When K3SeF (Pm-3m) (using the K3TeF cell parameters) is calculated with PET-OMat-S (machine-learned potential), the isotropic aggregate VP is 3.490 km/s, the transverse sound velocity vt of the polycrystalline aggregate is 2.100 km/s and the Debye temperature from elastic constants is 221.9 K.
When amorphous B50Al25Zn25 oxide is calculated with r2SCAN meta-GGA (remark: a learned potential made the glass), the static relative permittivity is 6.685.
We ran HSE06+D3 on Cu3SF (P31c) and found that its formation enthalpy is -0.6 eV/atom.
We ran r2SCAN meta-GGA on Al3Fe4Mn (P4/mmm) and found that its formation enthalpy is -0.1 eV/atom.
We ran PBEsol+DMFT on Al2Ru (Fddd) (-1% isotropic strain within the (001) plane) and found that its maximum long-time d-shell magnetic moment in the paramagnetic phase is 0.020 μB and its largest instantaneous d-shell magnetic moment is 1.399 μB.
We ran r²SCAN+rVV10 with HSE06 band edges on HfNI on CdI2 and found that its conduction band step from CdI2 to HfNI is -0.299 eV.
We ran GGA-PBEsol on CuAgPtCo (Pmm2) (using the CoNiAgCu cell parameters) and found that its net magnetization is 0.4 μB/atom.
We ran TASK on NbAg3S3Se (R3m) and found that its theoretical minimum vertical band gap is 2.325 eV.
We ran HSE06 hybrid DFT on HfTlSe2Cl(100) surface (P2_1/m) (d_slab = 8.2 Å) and found that its VBM depth below vacuum is 6.0 eV.
When InHfSc2C (P4/mmm) is calculated with r2SCAN meta-GGA, the 5p orbital population per In atom (occupied states) is 2.8, the EF-referenced center of mass of the occupied In 5p partial DOS is -2.17 eV, the 2p orbital population per C atom (occupied states) is 3.5 and the EF-referenced center of mass of the occupied C 2p partial DOS is -3.15 eV.
We ran BEEF-vdW on SrBa5O2Se4 (C2/m) and found that its volume is 32 Å³/atom.
We ran r²SCAN shifted to the HSE06 gap on BaBeP2O7 (P-1) and found that its direct optical absorption onset E_onset at 1 μm⁻¹ is 8.16 eV, its theoretical onset–gap separation (E_onset − E_gap) is 0.43 eV, its direct optical absorption onset E_onset at 10 μm⁻¹ is 8.77 eV, its absorption coefficient at 589 nm from direct transitions is 0.00 per μm and its photovoltaic efficiency limit of a 0.5 μm film from direct optical transitions is 0.0 %.
When C4N5S3 (P-1) (+2% isotropic strain within the (100) plane) is calculated with DFT-LDA, the density of states within about 0.4 eV of the Fermi energy is 0.180 states/eV per atom.
We ran r2SCAN meta-GGA on the (110) surface of Zr2TaFe (P4mm) (10.9 Å film) and found that its net magnetization is 0.2 μB/atom.
When Sn2Au4Y3Si2 (Immm) is calculated with r2SCAN meta-GGA, the unscreened intraband plasma energy is 2.75 eV, the smallest principal value of unscreened ħω_p is 1.83 eV, the lowest plasmon frequency is 13.62 eV, the absorptance averaged over the solar spectrum in the opaque limit is 45 %, the VLT (10 nm film) is 22 % and the spectral width of the hyperbolic regime is 0.09 eV.
We ran SevenNet-l3i5 (machine-learned potential) on PdFeF6 (R-3) and found that its volume is 14 Å³/atom.
We ran r²SCAN+U on LaMn2CmO6 (Pmc2_1) and found that its CBM effective mass is 1.00 m0.
We ran HSE06 hybrid DFT on TlCaMnBr6 (P-3) and found that its max. abs. magnetic moment per Mn atom (within atomic spheres) is 4.47 μB.
When La3CuSnS7 (P63) is calculated with r2SCAN meta-GGA, the vibrational free energy at 50 K is 34 meV per atom, the vibrational free energy at 100 K is 30 meV per atom, the vibrational free energy at 200 K is 11 meV per atom, the vibrational free energy at 298 K is -18 meV per atom, the vibrational free energy at 600 K is -149 meV per atom and the vibrational free energy at 1000 K is -382 meV per atom.
When In2PdCo2Sc5 (P4/mbm) is calculated with r2SCAN meta-GGA, the PDOS(EF) of scandium 3d orbitals per eV per atom of Sc is 0.61, the PDOS(EF) of cobalt 3d orbitals per eV per atom of Co is 0.41, the PDOS(EF) of palladium 4d orbitals per eV per atom of Pd is 0.077, the PDOS(EF) of indium 5s orbitals per eV per atom of In is 0.040 and the PDOS(EF) of indium 5p orbitals per eV per atom of In is 0.26.
When HfY4N5 (Immm) is calculated with DFT-LDA, the area-averaged γ of the equilibrium crystal shape (ECS) is 1.34 J/m2, the flatness of the Wulff construction is 1.036, the elongation of the Wulff shape is 1.01, the equilibrium morphology sphericity is 0.81 and the energy of formation for a particle 5 nanometres in size is -1.925 eV/atom.
When Bi2LiCl7 (P-1) is calculated with r²SCAN+rVV10, the distance to the convex hull is 46 meV per atom, the cohesive energy Ec is 2.95 eV/atom, the density is 4.01 g/cm³ and the heat of formation with spin-orbit effects included is -1.276 eV/atom.
We ran r2SCAN meta-GGA on Sc2MgO(11-20) surface (R3m) (d_slab = 8.0 Å) and found that its surface energy per unit area is 1.2 J/m2.
When a slab cut parallel to the (100) plane of IrRu3Hf4 (thickness ≈ 11 Å, indexed as {110} in the underlying cubic cell, Fe substituted for the outermost Ru) is calculated with mBEEF, the density of states within about 0.2 eV of the Fermi energy is 0.417 states/eV per atom, the spin polarization near the Fermi level is -20.37 % and the largest local spin magnetic moment μ_spin is 1.844 μB.
We ran r2SCAN meta-GGA on EuB2O4 (Pbcn) and found that its c-axis electron effective mass is 0.39 m0, its electron effective mass along [010] is 0.57 m0 and its effective electron mass in the a direction is 0.60 m0.
We ran r2SCAN meta-GGA on Ga3RuZr3Ge2 (P-62m) and found that its avg. Bader charge (Zr) is 1.44 e, its avg. Bader charge (Ru) is -1.27 e, its avg. Bader charge (Ga) is -0.05 e and its avg. Bader charge (Ge) is -1.46 e.
When Pb2P3O10 (Cm) is calculated with r2SCAN meta-GGA, the Vzz(Pb) is -8.42 ×10²¹ V/m² and the asymmetry parameter η of the Pb EFG tensor is 0.71.
We ran r2SCAN meta-GGA on Sc2RuAl (P4/mmm) and found that its volume is 18 Å³/atom.
We ran r²SCAN+rVV10 on silver telluride (Pnma) (non-spin-polarized) and found that its volume is 23 Å³/atom. As measured, Ag2Te (P21/c) has a volume of 22.61 Å³/atom (diffraction).
When Ga2TaHf3 (Fmm2) is calculated with r2SCAN meta-GGA, the ρλ along the worst axis is 20.6 ×10⁻¹⁶ Ω m².
When NbCa2N3 (Cmce) is calculated with r2SCAN meta-GGA, the Vzz(Nb) is -11.6 ×10²¹ V/m², the asymmetry parameter η of the Nb EFG tensor is 0.61, the magnitude of CQ(Nb) is 89.6 MHz and the position of the highest-frequency peak in the niobium NQR spectrum is 14.5 MHz.
When CaKCsBr4 (I4mm) is calculated with r²SCAN+SOC, the spin splitting of the valence band is 5 meV, the spin-splitting coefficient αVB is 0.07 eV Å and the SOC-induced conduction-band spin splitting is 0.00 meV.